Simulation summary

[HSE06] Zr3GeAs (Cmcm) (remark: without LO-TO splitting): top zone-centre optical mode = 341 1/cm
[HSE06] ZrRuIrAl (F-43m) (remark: without LO-TO splitting): top zone-centre optical mode = 288 1/cm
[PET-OMat-S (machine-learned potential)] V3Ag2 (I4/mmm) (remark: without LO-TO splitting): top zone-centre optical mode = 306 1/cm
[PET-MAD-S 1.6 (machine-learned potential)] GaAl4N2As3 (R3m) (remark: without LO-TO splitting): top zone-centre optical mode = 731 1/cm
[PBEsol] Sr4GeS5 (I4), external pressure of 1 GPa (remark: without LO-TO splitting): top zone-centre optical mode = 246 1/cm
[r2SCAN+U] V2P5O16 (P2/c) (remark: has imaginary modes; without LO-TO splitting): top zone-centre optical mode = 1199 1/cm
[PET-MAD-S 1.6 (machine-learned potential)] BaCaLi2Zn2 (P-3m1) (remark: without LO-TO splitting): top zone-centre optical mode = 314 1/cm
[PET-MAD-S 1.6 (machine-learned potential)] Sn6S2PoTe3 (C2/m) (remark: without LO-TO splitting): top zone-centre optical mode = 149 1/cm
[r2SCAN] Sc3RhNi2 (P4/mmm) (remark: without LO-TO splitting): top zone-centre optical mode = 290 1/cm
[r2SCAN] K3Zn(NO3)Cl4 (Pnma) (remark: without LO-TO splitting): top zone-centre optical mode = 1425 1/cm
[PBEsol] K2NbVS4 (P-6m2) (remark: without LO-TO splitting): top zone-centre optical mode = 434 1/cm
[r2SCAN] NaCuC2 (P4/mmm) (remark: without LO-TO splitting): top zone-centre optical mode = 2001 1/cm
[rVV10] WTlOBr4 (C2/m), +0.8% isotropic strain within the (100) plane (remark: without LO-TO splitting): top zone-centre optical mode = 420 1/cm
[r2SCAN] Nb5Pd (Cmmm), +2% biaxial strain in the (010) plane (remark: without LO-TO splitting): top zone-centre optical mode = 222 1/cm
[SevenNet-0 (machine-learned potential)] PdPtGe (P4/nmm) (remark: without LO-TO splitting): top zone-centre optical mode = 240 1/cm
[OFR2] zinc-blende cadmium telluride (F-43m) (remark: without LO-TO splitting): top zone-centre optical mode = 140 1/cm [experimental value: highest zone-centre phonon 141 cm⁻¹ (Raman scattering)]
[rVV10] ZrTa3Si4Te4 (I4mm) (remark: without LO-TO splitting): top zone-centre optical mode = 399 1/cm
[PET-MAD-S 1.6 (machine-learned potential)] Cd4SnSSe4 (R3m) (remark: without LO-TO splitting): top zone-centre optical mode = 219 1/cm
[r2SCAN] Ba2SrBN3 (P4/mmm) (remark: has imaginary modes; without LO-TO splitting): top zone-centre optical mode = 1674 1/cm
[r2SCAN+U+rVV10] BaSrVS4 (P21/m) (remark: without LO-TO splitting): top zone-centre optical mode = 482 1/cm
[PBEsol] Ba2CrVSO5 (I4mm), on the lattice of Ba2CrNbSO5 (remark: without LO-TO splitting): top zone-centre optical mode = 570 1/cm
[r2SCAN] MgRh5 (R32), +1.2% isotropic strain within the (0001) plane (remark: without LO-TO splitting): top zone-centre optical mode = 329 1/cm
[PET-MAD, harmonic, on a structure that the potential relaxed and DFT didn't] zinc-blende gallium antimonide (remark: without LO-TO splitting): top zone-centre optical mode = 221 1/cm [experimental value: highest zone-centre phonon 226 cm⁻¹ (by Raman scattering, on a bulk sample)]
[HSE12s] MgTiPtCu (F-43m) (remark: without LO-TO splitting): top zone-centre optical mode = 307 1/cm